Computed values

AlCdCuTe<sub>3</sub> [Cm], vanadium on the copper site | r2SCAN+rVV10 with HSE06 band edges | transition level above valence band (+1/0): 1.16 eV | transition level below conduction band (+1/0): 0.35 eV
YScO<sub>3</sub>(100) with a NbAs(103) overlayer | r2SCAN+rVV10 with HSE06 band edges (remark: this method failed a lab check: a barrier's change between two metals on one substrate) | electron barrier: 2.82 eV | hole barrier: 3.49 eV
Cu<sub>2</sub>RhTi<sub>2</sub>Ge<sub>2</sub>Si<sub>2</sub> [P4/nmm], non-spin-polarized | r²SCAN | density: 6.64 g/cm³ | cohesive energy: 4.82 eV/atom | states at Fermi level: 0.358 per eV per atom
ordered InGa<sub>0.5</sub>Al<sub>0.5</sub>O<sub>3</sub> [Cm], (010)-plane biaxial strain: +1%, cell clamped out of plane | r²SCAN | calculated smallest direct gap: 2.450 eV
Nb<sub>3</sub>Ge<sub>5</sub>As [C2] | r²SCAN | lattice constant a: 4.995 Å | lattice constant b: 8.655 Å | lattice constant c: 6.760 Å | density: 8.146 g/cm³ | mean distance to the nearest neighbour: 2.649 Å | β of the conventional cell: 90.49 °
C<sub>8</sub>H<sub>12</sub>O<sub>3</sub> [P-1] | r2SCAN+rVV10 | electron effective mass: 28.00 m_e
MoTe2 [R3m] | AMSET without the carriers' screening of phonons (r2SCAN's bands fitted to HSE06's, with spin-orbit coupling) | mobility of holes at 900 K by AMSET: 16 cm²/(V s) | peak power factor with holes at 900 K by AMSET: 89.9 μW/(cm K²) | Seebeck coefficient with 10¹⁹ holes per cm³ at 900 K by AMSET: 535 μV/K | peak figure of merit with holes at 900 K for an assumed lattice: 2.62 | mobility of holes at 900 K by AMSET along the second-best axis: 23 cm²/(V s) | rate at which polar phonons scatter holes in the pure crystal at 900 K: 29.7 per ps
SnPt<sub>2</sub>Ba<sub>5</sub> [I4/mcm] | GGA-PBEsol | elastic constant C44: 14.92 GPa | Poisson's ratio (Hill average): 0.322 | longitudinal speed of sound in a polycrystal: 2.532 km/s | transverse speed of sound in a polycrystal: 1.297 km/s | elastic Debye temperature: 132.2 K
GaAuSeTe [P-6m2] | rev-vdW-DF2 | density of states within about 0.2 eV of the Fermi level: 0.386 states/eV per atom
ferrosilite (ferrous metasilicate) [Pbca] | revPBE | isotropic shear modulus: 32.8 GPa | isotropic Young's modulus: 87.5 GPa | isotropic Poisson's ratio: 0.332 | elastic constant C11: 96.7 GPa | elastic constant C12: 56.5 GPa | elastic constant C13: 65.7 GPa [measured: shear modulus 52 GPa (ferrosilite (orthorhombic pyroxene), single crystal, 298 K, isotropic average), Poisson's ratio 0.28 (295 K, Voigt-Reuss-Hill average of measured elastic constants)]
ZnKAs [P6<sub>3</sub>/mmc], (0001) surface plane, top layer half a layer of K, then ZnAs, from the bulk band edges | r2SCAN+rVV10 (remark: The ionisation energy lies outside the usual range, so it may be wrong) | surface ionization energy: 1.05 eV
ordered Ga<sub>0.75</sub>Al<sub>0.25</sub>As<sub>0.5</sub>Sb<sub>0.5</sub> [Cmm2] | HISS | calculated band gap: 1.03 eV